Computed values

compound	symmetry	expt.	functional	remark	formation energy [eV per atom]
scheelite-type PbWO4	I41/a	formation enthalpy -1121 kJ/mol (298 K, Kubaschewski's thermochemical tables)	r²SCAN+D3	D3 may have made this false	-2.10
Zr2PS2	R-3m	-	r²SCAN+D3(BJ)	-	-1.74